rhombohedral MgAl3(NO2)F12 (space group No. 166)
functional: HSE
calculated smallest valence-to-conduction band separation at the same k-point: 5.57 eV

orthorhombic Cs2MgSe2 (space group No. 72)
functional: r²SCAN+rVV10
calculated smallest valence-to-conduction band separation at the same k-point: 3.17 eV

orthorhombic ZnGaPS (space group No. 25)
functional: HSE
calculated smallest valence-to-conduction band separation at the same k-point: 2.54 eV
calculated fundamental gap including spin–orbit effects: 2.54 eV

orthorhombic Cd(NH2)I (space group No. 51)
functional: HSE
calculated smallest valence-to-conduction band separation at the same k-point: 3.62 eV
calculated fundamental gap including spin–orbit effects: 3.31 eV
calculated direct band gap with SOC: 3.45 eV

monoclinic K3Na2TcO6 (space group No. 12)
functional: r²SCAN
calculated smallest valence-to-conduction band separation at the same k-point: 1.89 eV

triclinic Rb2WO2F4 (space group No. 2)
functional: HSE
calculated smallest valence-to-conduction band separation at the same k-point: 5.84 eV
calculated fundamental gap including spin–orbit effects: 5.77 eV

monoclinic NaH3As2O7 (space group No. 12)
functional: HSE
calculated smallest valence-to-conduction band separation at the same k-point: 5.70 eV
calculated fundamental gap including spin–orbit effects: 5.52 eV

SrY2Si3O10 (space group P-1)
functional: HSE
calculated smallest valence-to-conduction band separation at the same k-point: 6.95 eV
calculated fundamental gap including spin–orbit effects: 6.82 eV

orthorhombic Rb2KTiCl6 (space group No. 71)
functional: HSE
calculated smallest valence-to-conduction band separation at the same k-point: 2.62 eV

cubic CoAsS (space group No. 198)
functional: HSE
calculated smallest valence-to-conduction band separation at the same k-point: 2.09 eV
calculated fundamental gap including spin–orbit effects: 1.73 eV
measured: CoAsS (cobaltite, Pca21): band gap 0.5 eV

Yb2V2O7 pyrochlore
functional: HSE
calculated smallest valence-to-conduction band separation at the same k-point: 2.40 eV

rhombohedral Na4LiAt5 (space group No. 166)
functional: HSE
calculated smallest valence-to-conduction band separation at the same k-point: 3.43 eV
calculated fundamental gap including spin–orbit effects: 2.43 eV
calculated direct band gap with SOC: 2.43 eV

monoclinic CsNbBr6 (space group No. 15)
functional: HSE
calculated smallest valence-to-conduction band separation at the same k-point: 2.40 eV
calculated fundamental gap including spin–orbit effects: 2.21 eV
calculated direct band gap with SOC: 2.22 eV

tetragonal Ag2CdSiTe4 (space group No. 121)
functional: GW (G₀W₀@r²SCAN)
calculated smallest valence-to-conduction band separation at the same k-point: 1.20 eV
spectral weight of the quasiparticle peak at the VBM: 0.75
Z_CBM: 0.77
calculated fundamental gap including spin–orbit effects: 1.01 eV
calculated direct band gap with SOC: 1.01 eV

orthorhombic Sn(SCN)F (space group No. 62)
functional: r²SCAN+rVV10
calculated smallest valence-to-conduction band separation at the same k-point: 3.18 eV
calculated fundamental gap including spin–orbit effects: 2.94 eV

tetragonal Na2TlTaO4 (space group No. 121)
functional: r²SCAN
calculated smallest valence-to-conduction band separation at the same k-point: 4.01 eV
calculated fundamental gap including spin–orbit effects: 3.72 eV

monoclinic La2PdScO6 (space group No. 12)
functional: HSE
calculated smallest valence-to-conduction band separation at the same k-point: 2.59 eV

GdInO3 (space group P63cm)
functional: HSE
calculated smallest valence-to-conduction band separation at the same k-point: 3.67 eV
calculated fundamental gap including spin–orbit effects: 3.42 eV

BaGeF6 (space group R-3m)
functional: r²SCAN
calculated smallest valence-to-conduction band separation at the same k-point: 7.36 eV

tetragonal YAgTe2 (space group No. 113)
functional: r²SCAN+rVV10
calculated smallest valence-to-conduction band separation at the same k-point: 1.10 eV
calculated fundamental gap including spin–orbit effects: 1.04 eV

tetragonal FeSb2O4 (space group No. 84)
functional: r²SCAN+U
calculated smallest valence-to-conduction band separation at the same k-point: 1.08 eV
calculated fundamental gap including spin–orbit effects: 1.05 eV

monoclinic AgSc2PuO8 (space group No. 12)
functional: r²SCAN
calculated smallest valence-to-conduction band separation at the same k-point: 1.04 eV
calculated fundamental gap including spin–orbit effects: 0.93 eV

triclinic C16H12ClFO3S (space group No. 2)
functional: HSE
calculated smallest valence-to-conduction band separation at the same k-point: 4.23 eV
calculated fundamental gap including spin–orbit effects: 4.23 eV

CsAg2YCl6 (space group R3)
functional: HSE
calculated smallest valence-to-conduction band separation at the same k-point: 3.95 eV
calculated fundamental gap including spin–orbit effects: 3.83 eV

orthorhombic Cs5GeAs3 (space group No. 62)
functional: HSE
calculated smallest valence-to-conduction band separation at the same k-point: 1.48 eV
calculated fundamental gap including spin–orbit effects: 1.35 eV

tetragonal NiGaRhO4 (space group No. 91)
functional: HSE
calculated smallest valence-to-conduction band separation at the same k-point: 3.04 eV

skippenite (Bi2TeSe2) (space group No. 166)
functional: r²SCAN+rVV10
calculated smallest valence-to-conduction band separation at the same k-point: 0.99 eV
calculated fundamental gap including spin–orbit effects: 0.07 eV
measured: Bi2TeSe2 (alloy, R-3m): band gap 0.25 eV (ARPES at 10-80 K)

orthorhombic Cs2AgF4 (space group No. 64)
functional: HSE
calculated smallest valence-to-conduction band separation at the same k-point: 2.88 eV

tetragonal La2AgCuO2Se2 (space group No. 115)
functional: HSE
calculated smallest valence-to-conduction band separation at the same k-point: 2.36 eV
calculated fundamental gap including spin–orbit effects: 2.29 eV

GeAs2Te4 (space group R-3m)
functional: HSE06+D3
calculated smallest valence-to-conduction band separation at the same k-point: 0.37 eV
calculated fundamental gap including spin–orbit effects: 0.08 eV
mass density: 6.70 g/cm^3
measured: density 6.26 g/cm³ (trigonal, X-ray density)

monoclinic TlPaCl6 (space group No. 12)
functional: HSE
calculated smallest valence-to-conduction band separation at the same k-point: 3.95 eV
calculated fundamental gap including spin–orbit effects: 3.69 eV
calculated direct band gap with SOC: 3.69 eV

triclinic NiV(BO3)2 (space group No. 2)
functional: HSE
calculated smallest valence-to-conduction band separation at the same k-point: 2.86 eV